Simulation summary

With r2SCAN, we obtain for Na2Cr2USe6 [C2/m, #12] an absolute value of eQV_zz/h at the chromium nucleus of 2.38 MHz and a frequency of the uppermost Cr NQR line of 1.19 MHz. Calculations on amorphous Al60Zn27P13 oxide with r2SCAN (remark: a learned potential made the glass) yield a static relative permittivity of 7.621. Calculations on Ca<sub>7</sub>CuPt<sub>2</sub>O<sub>12</sub> [C2] with r2SCAN yield a N<sub>V</sub> (300 K) of 2.2e+20 per cm³, an energy separation to the next valence band of the same spin of 0.04 eV and a ΔE to VB top of opposite spin of 0.03 eV. Calculations on Sr<sub>2</sub>BiSe<sub>4</sub> [Pbam] with r2SCAN+rVV10 yield a ⟨ε<sub>2</sub>^inter⟩ (800–2500 nm) of 8.2. With r2SCAN, we obtain for Ca<sub>2</sub>Ir<sub>2</sub>Sn [C2/c] a shear modulus of 38.6 GPa, a Young's modulus of 101 GPa, a Poisson's ratio of 0.31, a ρ<sub>calc</sub> of 8.64 g/cc, a bulk modulus under hydrostatic loading of 83.6 GPa and a universal anisotropic index of 0.48. With r2SCAN+rVV10, we obtain for Sn-119 Mossbauer data on C<sub>4</sub>H<sub>12</sub>Cl<sub>4</sub>S<sub>2</sub>Sn [P2<sub>1</sub>/c] a Sn Mössbauer shift δ (w.r.t. CaSnO<sub>3</sub> or SnO<sub>2</sub>) of 0.89 mm/s, a quadrupole splitting ΔE<sub>Q</sub> of Sn of -0.19 mm/s, an electric field gradient (EFG) V<sub>zz</sub> at tin nuclei of 2.31 ×10²¹ V/m² and an asymmetry parameter of the electric field gradient at Sn of 0.13. Calculations on SrNiIrB<sub>2</sub> [I-4m2] with r2SCAN yield a ρλ figure of merit along the worst transport axis of 22.0 ×10⁻¹⁶ Ω m². Calculations on Na3ZrF8 [Cmcm] with r2SCAN yield an electric field gradient (EFG) V<sub>zz</sub> at zirconium nuclei of -2.55 ×10²¹ V/m², an asymmetry parameter of the electric field gradient at Zr of 0.38, an absolute value of eQV_zz/h at the zirconium nucleus of 10.9 MHz and a frequency of the uppermost Zr NQR line of 3.17 MHz. Measurements on KAlSiO4 (P63) find a volume of 14.32 Å³/atom (diffraction). Calculations on KAlSiO<sub>4</sub> [I-4] with SCAN+rVV10 yield a cell volume per atom of 15.2 Å^3/atom. Calculations on cubic quadruple perovskite CaMn<sub>7</sub>O<sub>12</sub> with r2SCAN+U yield an elastic constant C<sub>11</sub> of 291 GPa, an elastic constant C<sub>12</sub> of 152 GPa and an elastic constant C<sub>44</sub> of 87.3 GPa. With r2SCAN, we obtain for NbO2 [I41/a] (at 300 K) a phonon thermal conductivity in the a direction inside one 100 nm grain of 5.1 W/(m K), an intragranular κ<sub>lat</sub> along the b axis (grain size 100 nm) of 5.1 W/(m K) and a lattice thermal conductivity along the c axis within a single 100 nm grain of 7.1 W/(m K). Calculations on TiMnRuSn [I-4m2] with r2SCAN yield a maximum sphere-projected spin moment of 3.70 μB.